Simulation summary

| Formula | Symmetry | System | Functional | Remark | Result | experimental value |
|---|---|---|---|---|---|---|
| Ba9Cd4Sb8Te | #26 | - | r²SCAN+rVV10 | - | lattice thermal conductivity in its best direction at 300 K by the Boltzmann equation in r2SCAN 0.70 W/(m K) | - |
| (0001) Ag4CuS2 surface | #166 | 21.3 Å thin film | LDA | doubtful: it includes the strain energy of another functional's geometry | surface energy 0.30 J/m² | - |
| Tm3InN | Pm-3m | - | r2SCAN | - | permittivity at 633 nm (ε1) 8.8; permittivity at 633 nm (ε2) 25 | - |
| ZrSiS | P4/nmm | (001) surface | r2SCAN | - | work function 4.78 eV | - |
| Ca2Mg3Pt2Sn | #8 | - | r2SCAN | - | plasma frequency 3.54 eV; rms Fermi velocity 5.13 ×10⁵ m/s; resistivity times mean free path 21.5 ×10⁻¹⁶ Ω m²; lowest plasma frequency 2.17 eV; highest plasma frequency 4.47 eV; resistivity times mean free path along best axis 12.8 ×10⁻¹⁶ Ω m² | - |
| Ca2PdSi | #11 | - | r2SCAN | - | density 3.61 g/cm³; energy above competing phases 51 meV/atom; cohesive energy 3.91 eV/atom; states at Fermi level 0.28 per eV per atom | - |
| glassy YO (atomic ratio Y:O = 40:60) | - | interstitial O | HSE06 | this method missed its lab check; a learned potential made the glass | standard deviation over sites of the vertical level above valence band (charge -1 to -2) 0.46 eV | - |
| BeSnCl4 | Pmn21 | - | r²SCAN+rVV10 | - | mean Bader charge (Be) 1.72 e; mean Bader charge (Sn) 1.38 e; mean Bader charge (Cl) -0.78 e | - |
| Tl2MnTe3O12 | #166 | - | HSE06 | - | calculated least direct gap 3.10 eV; calculated band gap with spin-orbit coupling 3.10 eV | - |
| MnP-type NiSi | Pnma | - | PET-OMat-S (machine-learned potential) | - | volume 12.1 Å³ per atom | volume 12.15 Å³/atom (diffraction) |
| Hg3Zn3S4Te2 | #156 | - | BEEF-vdW | - | volume 27.0 Å³ per atom | - |
| BaBe(PO4)F | Cc | - | an optimally tuned hybrid (PBE-based) | - | tuned share of exact exchange at short range 35.7 %; spread of the Wannier function that it's tuned on 1.20 Å² | - |
| (010) Mg10Sb2Te7 surface | #44 | - | r²SCAN+rVV10 | - | surface energy 0.41 J/m² | - |
| Al6Si5 | #167 | uniaxially strained by -1% along [0001] | TPSS | - | calculated smallest direct gap 0.986 eV | - |
| CsAuTe | - | (001)-oriented film, film thickness ~14 Å | r2SCAN | - | electron affinity 1.96 eV | - |
| InAl2N3 | #36 | - | r2SCAN | - | distance to the next valence band 0.00 eV | - |
| SrO2 | #63 | fixed CaO2 cell | HSE06+BSE | - | binding energy of the lowest direct exciton 2.479 eV; refractive index at 589 nm with excitons 1.745 | - |
| V2Co9Ni | #123 | - | r²SCAN with spin–orbit coupling | - | magnetic anisotropy constant -0.18 MJ/m³; magnetic anisotropy energy -0.012 meV per magnetic atom; spin magnetisation 0.94 T | - |
| ScHf2Ag | #51 | - | r2SCAN | - | interband ε2 (3 eV) 13; interband ε2 (5 eV) 5.5 | - |
| Zr2RuSi2 | #12 | - | r2SCAN | - | elastic constant (C11) 292 GPa; elastic constant (C12) 139 GPa; elastic constant (C13) 74.7 GPa; elastic constant (C22) 250 GPa; elastic constant (C23) 115 GPa; elastic constant (C33) 324 GPa | - |
| SbS2 | #12 | - | r²SCAN+rVV10 shifted to the HSE06 gap | - | calculated onset above band gap 0.38 eV; onset of direct absorption at 10 per μm 2.40 eV; direct absorption at 589 nm 1.3 per μm; efficiency of an ideal solar cell 0.5 μm thick by direct absorption 16.1 % | - |
| PdAl | P213 | (110) surface, 6.9 Å film | HSE06 | - | work function 4.62 eV | - |
| Rb3PaU2S6 | #12 | - | r²SCAN+rVV10 | - | plasma frequency 1.04 eV; rms Fermi velocity 1.52 ×10⁵ m/s; resistivity times mean free path 81.7 ×10⁻¹⁶ Ω m²; lowest plasma frequency 0.13 eV; highest plasma frequency 1.27 eV; resistivity times mean free path along best axis 54.9 ×10⁻¹⁶ Ω m² | - |
| Ca5V3O12F | #2 | - | r2SCAN | - | strongest infrared line 824 cm-1; strongest infrared line's intensity 2815 km/mol; total infrared intensity 14001 km/mol; highest polar longitudinal frequency 937 cm-1 | - |